Computed values

Within HSE06, Bi3Ba5O11 (space group Amm2, #38) is found to have a calculated least direct gap of 0.53 eV.
Within r2SCAN, NiCoSi4 (space group R-3m, #166) (remark: metallic, and in good metals electrons carry most of the heat) is found to have an electronic thermal conductivity by Wiedemann Franz at 300 K of 110 W/(m K), a bulk over shear modulus of 2.15, a longitudinal sound speed of 7.79 km/s, a transverse sound speed of 4.17 km/s, a mean sound speed of 4.66 km/s, a Debye temperature of 596 K and a minimum lattice thermal conductivity of 1.7 W/(m K).
Zn5SeS4 (space group P3m1, #156) was studied in r2SCAN, where its elastic constant (C11) equals 123 GPa, its elastic constant (C12) equals 56.4 GPa, its elastic constant (C13) equals 43.2 GPa, its elastic constant (C33) equals 147 GPa, its elastic constant (C44) equals 28.2 GPa and its elastic constant (C14) equals -0.4 GPa.
Al2AsP (space group P-4m2) was studied in HSE06, where its volume equals 21.7 Å³ per atom.
Within r2SCAN, CsSbP2O8 (space group P-3, #147) (at a temperature of 300 K) is found to have a median free path (heat carriers) of 9.7 nm, a median speed (heat carriers) of 2.4 km/s and a median lifetime (heat carriers) of 4.9 ps.
YZnAsO (space group R-3m) (at 300 K) was studied in r2SCAN, where its cubic forces at classical thermal displacements percent of harmonic equals 18, its four phonon percent of heat carrying phonons scattering equals 8 and its tunnelling percent of conductivity equals 4.
Within HSE06 with spin–orbit coupling, CuPt-ordered GaInP2 is found to have a undoped Seebeck coefficient (a, 900 K) of -418 μV/K and a undoped Seebeck coefficient (c, 900 K) of -460 μV/K.
Within r²SCAN with HSE06 band edges, O_As in ZnBeGe2As4 (space group I-42m, #121) (remark: further charges may be stable) is found to have a transition level above valence band (0/-1) of 0.21 eV and a transition level below conduction band (0/-1) of 0.26 eV.
Within r²SCAN+rVV10, Fdd2 Ba3P4(010) on Fm-3m BaO(100) is found to have a work of separation of 0.504 J/m², a shortest distance across of 2.53 Å and an interface dipole of 0.723 eV.
Within PBEsol, CaSiO3 (space group Imma, #74) is found to have a volume of 9.1 Å³ per atom. In experiments on CaSiO3 (P-1), the volume is 13.26 Å³/atom (diffraction).
RhCu2Al2 (space group P3m1) was studied in AM05, where its volume equals 14.2 Å³ per atom.
MgMn3Rh3P4 (space group P-6m2) was studied in r2SCAN, where its elastic constant (C11) equals 265 GPa, its elastic constant (C12) equals 93.9 GPa, its elastic constant (C13) equals 92.6 GPa, its elastic constant (C33) equals 201 GPa and its elastic constant (C44) equals 65.8 GPa.
Cu2Sr2SSeF2 (space group P4mm, #99) was studied in r2SCAN (remark: doubtful), where its hole mass (harmonic mean over directions) equals 0.876 m_e.
Within r2SCAN, S in place of Si at the interface of Ti5Si3(10-11) on Si(001) (1.69×10¹⁴ per cm²) (remark: another sort of site lies lower; a lone dopant may differ; an idealized interface; this method failed its lab check) is found to have an electron barrier of 0.10 eV and a hole barrier of 0.68 eV.
Within HISS, Rb2TeO2F4 (space group I4/m, #87) is found to have a calculated widest gap near the Fermi level of 6.632 eV and a calculated gap between filled and empty levels of 6.632 eV.
Within r²SCAN+rVV10, C8H11N3O4 (space group P21, #4) is found to have an energy of formation of -0.45 eV per atom.